| Crystal | Space group | Case | Functional | Remark | Result | expt. |
|---|---|---|---|---|---|---|
| SnMgCa3 | Cmcm, #63 | - | DFT-r2SCAN | - | states at the Fermi level per eV per atom of its element (Ca 3d) 0.45; states at the Fermi level per eV per atom of its element (Sn 5s) 0.031; states at the Fermi level per eV per atom of its element (Sn 5p) 0.16 | - |
| IrGe(001) contact on CaMoO4(001) | - | - | r2SCAN+rVV10 with HSE06 band edges | this method failed a lab check: a barrier's change between two metals on one substrate | electron barrier 0.60 eV; hole barrier 4.22 eV | - |
| La0.267Y0.733Ir3B2 | P6/mmm, #191 | substitutionally disordered alloy | DFT-r2SCAN | - | mean nearest neighbour distances (Y–B) 3.16 Å | - |
| SnIn2AgBa | I4mm, #107 | - | DFT-r2SCAN | - | interband ε2 (0.5 eV) 54; interband ε2 (0.75 eV) 22; interband ε2 (1 eV) 12; interband ε2 (1.25 eV) 22; interband ε2 (1.5 eV) 26; interband ε2 (2 eV) 25 | - |
| AlGaHgGeAs4 | P-421m, #113 | (001) slab | DFT-r2SCAN | - | surface energy 0.74 J/m² | - |
| KGdO2 | R-3m | - | an estimate of Ce³⁺'s light (PBEsol ΔSCF and a learned potential's force constants, scaled to measurement) | - | estimated energy of Ce³⁺'s 5d-4f emission 2.27 eV | - |
| Y2AuAl2 | C2/m | - | DFT-r2SCAN | - | absorption of a small sphere in water (400 to 700 nm) 22 μm²/μm³; absorption of a small sphere in water (700 to 1350 nm) 6.3 μm²/μm³ | - |
| La2C2O | C2/c, #15 | - | DFT-r2SCAN | - | field gradient Vzz (La) 21.3 ×10²¹ V/m²; field gradient's asymmetry (La) 0.58; quadrupole coupling size (La) 106 MHz; highest NQR line (La) 21.9 MHz; field gradient Vzz (C) -4.83 ×10²¹ V/m²; field gradient's asymmetry (C) 0.11 | - |
| Bi5Ba8Te | I-4, #82 | Mn dopant on a Bi site (Mn_Bi) (site 2 of 2), 1 in 10 | DFT-PBEsol | - | substitution energy 4.05 eV | - |
| Li2PdAu | Fm-3m | - | DFT-r2SCAN | - | volume 13.6 Å³ per atom | - |
| α-CoSO4 | - | - | r2SCAN+U | - | gap slope with pressure -2.9 meV/GPa; calculated gap slope with log volume 0.22 eV; calculated least direct gap slope with log volume 0.21 eV; log moment slope with log volume 0.01; hydrostatic bulk modulus 77.5 GPa | - |
| Sr3AsP | P21/c, #14 | - | r2SCAN+rVV10 | - | vibrational free energy (50 K) 23 meV/atom; vibrational free energy (100 K) 18 meV/atom; vibrational free energy (200 K) -6 meV/atom; vibrational free energy (298 K) -42 meV/atom; vibrational free energy (600 K) -195 meV/atom; vibrational free energy (1000 K) -458 meV/atom | - |
| USb2O6 | C2/m, #12 | at 600 K | r2SCAN+rVV10 | - | frequency below which heat is carried (50%) 56 cm-1; frequency below which heat is carried (90%) 350 cm-1 | - |
| SrMg2(PO4)2 | P-3 | - | r2SCAN shifted to the HSE06 gap | - | onset of direct absorption at 1 per μm 7.62 eV; calculated onset above band gap 0.93 eV; onset of direct absorption at 10 per μm 8.51 eV; direct absorption at 589 nm 0.00 per μm; efficiency of an ideal solar cell 0.5 μm thick by direct absorption 0.0 % | - |
| GaCrTiC | P-3m1, #164 | - | DFT-r2SCAN | - | states at the Fermi level 0.37 per eV per atom | - |
| O2F | Cm, #8 | - | DFT-HSE06 | - | sizes of the largest moments within atomic spheres (O) 0.45 μB; sizes of the largest moments within atomic spheres (F) 0.35 μB | - |
| rock-salt EuSe | Fm-3m | - | r2SCAN+D4 | the same as its TO mode, since it is a metal in this method | LO phonon at Γ 137 cm⁻¹ | zone-centre LO phonon = 189 cm⁻¹ (cubic, 2 K, IR measurement) |
| Bi2In2S5 | P-3m1, #164 | - | HSE06+D3(BJ) | - | calculated band gap 0.00 eV | - |
| HfTi3C4 | Pm-3m | - | Eliashberg theory (on r2SCAN's linear response, with PBEsol's spin-orbit correction) | - | Sommerfeld coefficient γ in r2SCAN, with any correction for spin-orbit coupling 2.77 mJ/(mol K²); superconducting temperature by anisotropic Eliashberg theory in r2SCAN, with any correction for spin-orbit coupling 0.0 K; electron-phonon coupling λ 0.21; superconducting temperature by isotropic Eliashberg theory 0.0 K; product of λ and the phonons' mean square energy in r2SCAN, with any correction for spin-orbit coupling 594 meV²; logarithmic mean energy of the phonons that couple in r2SCAN, with any correction for spin-orbit coupling 44.1 meV | - |
| LaZrSn | I4/mmm | - | DFT-r2SCAN | - | resistivity times mean free path along worst axis 99.2 ×10⁻¹⁶ Ω m²; spin polarisation of current 38 % | - |
| Ga4MnMgSe8 | P-4, #81 | - | r2SCAN+rVV10 | - | quadrupole coupling size (Mn) 10.9 MHz; highest NQR line (Mn) 3.28 MHz | - |
| RhSi3P3 | P21, #4 | - | DFT-r2SCAN | - | elastic constant (C46) -2.2 GPa | - |
| FePO4 | P-1 | - | r2SCANh | - | net magnetic moment 0.00 μB per atom | - |
| HgCuPbO4 | Imma, #74 | - | DFT-HSE06 | - | calculated least direct gap 0.87 eV | - |